Formula & Space group & System & experimental value & Method & Remark & Result \\
\hline
I4/mmm MoSi2(001) on F-43m ZnS(110) & - & - & - & r2SCAN+rVV10 & this method failed a lab check: work of separation & work of separation 1.16 J m⁻² \\
chalcopyrite LiInSe2 & I-42d & at 300 K & - & r2SCAN+rVV10 & - & wavenumber below which modes carry 50% of the heat in a polycrystal with 100 nm grains 40 cm-1; wavenumber below which modes carry 90% of the heat in a polycrystal with 100 nm grains 82 cm-1 \\
Mo3Fe2O8 & P63mc, hexagonal & - & ordered moment 4.61 μB (hexagonal polar, for Fe, 1.7 K, neutron powder diffraction) & vdW-DF3-opt2 & - & local spin moment on Fe 3.26 Bohr magnetons; local spin moment on Mo 0.06 Bohr magnetons \\
AgGa2S4 & P-42m & - & - & r²SCAN & - & volume-specific absorption cross-section σ_abs/V of a small sphere in H₂O (400–700 nm) 4.4 μm²/μm³; volume-specific absorption cross-section σ_abs/V of a small sphere in H₂O (700–1350 nm) 16 μm²/μm³ \\
VIBr & P21/m, monoclinic & - & - & r2SCAN+U+rVV10 & - & formation energy from the elements -0.98 eV/atom \\
AlMgLa2 & Imm2, orthorhombic & - & - & r²SCAN & - & volume-specific absorption cross-section σ_abs/V of a small sphere in H₂O (400–700 nm) 17 μm²/μm³; volume-specific absorption cross-section σ_abs/V of a small sphere in H₂O (700–1350 nm) 4.3 μm²/μm³ \\
Sn6Cu3AuCo2(11-20) surface & P312, trigonal & 10.6 Å film & - & rMS-RPBEl & doubtful: it includes the strain energy of another functional's geometry & E_surf 1.00 J m⁻² \\
GaSiPS & P3m1, trigonal & - & - & r2SCAN and r2SCAN+rVV10 & - & ion-clamped dielectric constant 7.11; phonon contribution to the static permittivity 1.46; RI 2.67; birefringence 0.489; normal-incidence reflectance below the band gap 0.207; electronic polarizability 13.6 Å³ per formula unit \\
Al6Hf2Sc & P6/mmm, hexagonal & - & - & r²SCAN & - & DOS at the Fermi level 0.33 per eV per atom \\
ZnAuAgGeTe4 & I-4, tetragonal & 1 + 1 superlattice & - & PET-OMat-S (machine-learned potential) & - & modulus of rigidity (Hill average) 16.16 GPa; E_Hill 43.09 GPa; single-crystal elastic constant C11 58.14 GPa; single-crystal elastic constant C12 37.87 GPa; single-crystal elastic constant C13 35.94 GPa; single-crystal elastic constant C33 52.19 GPa \\
ZrCl3Br & Pmn21 & on the lattice of SnCl3Br & - & r2SCAN+D3(BJ) & - & calculated band-gap energy 4.29 eV \\
Zr4IrCu & Cmmm & - & - & r2SCAN+rVV10 & - & average DOS within approximately ±0.2 eV of the Fermi level 0.490 states/eV per atom \\
UCa3O6 & R-3, rhombohedral & - & - & r²SCAN & - & effective electron mass in the c direction 50 mₑ \\
VBaKF6 & P3m1, trigonal & - & - & r2SCAN+U & - & calculated band-gap energy 1.85 eV \\
Ag2CuRhO4 & P2/m & - & - & r²SCAN & - & bulk/shear modulus ratio 4.04; longitudinal sound velocity 5.22 km s⁻¹; S-wave velocity VS 2.25 km s⁻¹; average sound speed v_avg 2.54 km s⁻¹; characteristic Debye temperature Θ 329 K; amorphous limit of the lattice thermal conductivity 1.0 W/m·K \\
ZnTiHf & P4/nmm, tetragonal & - & - & r²SCAN & - & principal EFG component Vzz at the Hf site -0.59 ×10²¹ V/m²; EFG asymmetry (Hf) 0.00; magnitude of CQ(Hf) 48.3 MHz; highest-frequency Hf NQR line 10.4 MHz; principal EFG component Vzz at the Ti site 0.90 ×10²¹ V/m²; EFG asymmetry (Ti) 0.00 \\
MnCaLi2Cl6 & R3, rhombohedral & - & - & r2SCAN+U & - & hole eff. mass (ab plane) 10 mₑ; effective mass of holes in the c direction 8.5 mₑ \\
SrPd2P & Pnma & - & - & r²SCAN & - & ρλ along the worst axis 74.1 ×10⁻¹⁶ Ω m² \\
InMg2AgSe4 & Cm, monoclinic & - & - & r²SCAN & - & G 15 GPa; Young modulus 40 GPa \\
Zn4Rh5Nb & P4/mmm, tetragonal & - & - & r²SCAN & - & unscreened Drude plasma frequency ħω_p 4.38 eV; lowest principal unscreened plasma frequency 3.70 eV; lowest plasmon excitation energy 12.88 eV; solar energy absorption of an opaque layer 41 %; fraction of daylight transmitted by a 10-nm-thick film 23 %; hyperbolic bandwidth 0.00 eV \\
ZrHf2O6 & I41/amd, tetragonal & - & - & r2SCAN0 & without LO-TO splitting & highest phonon wavenumber at q = 0 (without LO–TO splitting) 671 cm-1 \\
Fe2LaGe2 & I4/mmm, tetragonal & +1.6% uniaxial strain along [100], other dimensions held & - & PBEsol & - & lowest optical phonon frequency at Γ (imaginary shown as negative) 113.4 cm-1 \\
amorphous Co0.63B0.22Zr0.15 & - & - & - & r²SCAN & a learned potential made the glass & material density 7.87 g cm⁻³ \\
LiN3 & R-3m & (11-20) surface, 6.5 Å film & - & r²SCAN & - & E_surf 0.19 J m⁻² \\
CsNdO2 & P63/mmc & - & - & r²SCAN & - & bulk modulus K 76 GPa \\
amorphous sodium-silicon-oxygen (22.2 at.% Na, 22.2 at.% Si and 55.6 at.% O) & - & Ce substituting for Si (Ce_Si), mean over sites & - & HSE06 & this method missed its lab check; a learned potential made the glass; HSE06 spreads holes too much in silica; only 1 of 6 sites gave a value & ε_vert(0→+1) − E_VBM -0.13 eV; vertical charge transition level below the CBM, charge 0 to +1 5.59 eV \\
Lu2Ni2In & Cmmm & - & - & r²SCAN & - & G 43.6 GPa; Young modulus 113 GPa; Poisson's ratio ν 0.29; D_calc 10.2 g cm⁻³; bulk modulus 91.4 GPa; A^U 0.96 \\
Cs2SeS2 & Cmc21, orthorhombic & - & - & r2SCAN+rVV10 & - & atomic volume 34.0 Å³ per atom \\
Rh4Co4W & Cm, monoclinic & +2% biaxial strain in the (100) plane & - & HSE06 & - & calculated band-gap energy 0.00 eV \\
Mg2Cu2Zn & C2/c & - & - & r²SCAN & - & imaginary part of the dielectric constant due to interband transitions at 0.5 eV 86; imaginary part of the dielectric constant due to interband transitions at 0.75 eV 53; imaginary part of the dielectric constant due to interband transitions at 1 eV 45; imaginary part of the dielectric constant due to interband transitions at 1.25 eV 42; imaginary part of the dielectric constant due to interband transitions at 1.5 eV 35; imaginary part of the dielectric constant due to interband transitions at 2 eV 16 \\
Mo2Sm2C3 & C2/m, monoclinic & - & - & r²SCAN & metallic, and in good metals electrons carry most of the heat & bulk/shear modulus ratio 2.24; longitudinal sound velocity 5.62 km s⁻¹; S-wave velocity VS 2.97 km s⁻¹; average sound speed v_avg 3.32 km s⁻¹; characteristic Debye temperature Θ 396 K; amorphous limit of the lattice thermal conductivity 1.0 W/m·K \\
AsNS2Cl6 & Immm & - & - & PET-OMAD-S+D3(BJ) (machine-learned potential) & - & lowest optical phonon frequency at Γ (imaginary shown as negative) 14.85 cm-1 \\